Computed values

Task: estimate the DFT-r2SCAN result for orthorhombic YMgO(BO3) (space group #62) (remark: without LO-TO splitting).
Answer: ω_max(Γ) 1344 cm⁻¹

Q: What does DFT-r2SCAN give for orthorhombic rubidium selenide (space group #43) (in the Cs2Se lattice) (remark: without LO-TO splitting)?
A: The ω_max(Γ) is 99 cm⁻¹.

Task: estimate the MACE-MPA-0 (machine-learned potential) result for orthorhombic Co2Ag3Ir3 (space group #38) (remark: without LO-TO splitting).
Answer: ω_max(Γ) 201 cm⁻¹

Q: What does optB88-vdW give for rhombohedral Ba2GaAl (space group #160) (remark: without LO-TO splitting)?
A: The ω_max(Γ) is 267 cm⁻¹.

Task: estimate the r2SCAN+rVV10 result for monoclinic mercury peroxide (space group #12) (remark: without LO-TO splitting).
Answer: ω_max(Γ) 861 cm⁻¹

Q: What does DFT-r2SCAN give for tetragonal Na5Ho4Si4O16F (space group #82) (remark: without LO-TO splitting)?
A: The ω_max(Γ) is 981 cm⁻¹.

Q: What does r2SCAN+U+rVV10 give for trigonal FeIrBr6 (space group #163) (remark: without LO-TO splitting)?
A: The ω_max(Γ) is 238 cm⁻¹.

Q: What does DFT-PBEsol give for trigonal V3WTi2C6 (space group #164) (remark: without LO-TO splitting)?
A: The ω_max(Γ) is 726 cm⁻¹.

Task: estimate the DFT-r2SCAN result for tetragonal SrMgZnN2 (space group #107) (remark: without LO-TO splitting).
Answer: ω_max(Γ) 741 cm⁻¹

Task: estimate the DFT-PBEsol result for CrB-type CaSi (space group Cmcm) (-1% uniaxial strain along [100]) (remark: without LO-TO splitting).
Answer: ω_max(Γ) 382 cm⁻¹
In experiments on CaSi (Cmcm), the highest zone-centre phonon is 355.9 cm⁻¹ (film, micro-Raman at room temperature).

Q: What does DFT-HSE06 give for tetragonal dihafnium silicide (space group #140) (+2.4% equibiaxial strain in (001), other strain components zero) (remark: without LO-TO splitting)?
A: The ω_max(Γ) is 321 cm⁻¹.

Task: estimate the DFT-PBEsol result for hexagonal CdZnSSe (space group #186) (remark: without LO-TO splitting).
Answer: ω_max(Γ) 326 cm⁻¹

Task: estimate the SevenNet-l3i5 (machine-learned potential) result for VGaF6 (space group R-3) (+2.25% biaxial strain in the (0001) plane, other dimensions held) (remark: without LO-TO splitting).
Answer: ω_max(Γ) 645 cm⁻¹

Q: What does r2SCANh give for monoclinic SrCaTa2Nb2O12 (space group #4) (remark: without LO-TO splitting)?
A: The ω_max(Γ) is 910 cm⁻¹.

Task: estimate the r2SCAN+rVV10 result for rhombohedral SrMgSe2 (space group #166) (remark: without LO-TO splitting).
Answer: ω_max(Γ) 257 cm⁻¹

Task: estimate the rev-vdW-DF2 result for monoclinic PtSSe (space group #12) (+2.4% equibiaxial strain in (100), other strain components zero) (remark: without LO-TO splitting).
Answer: ω_max(Γ) 316 cm⁻¹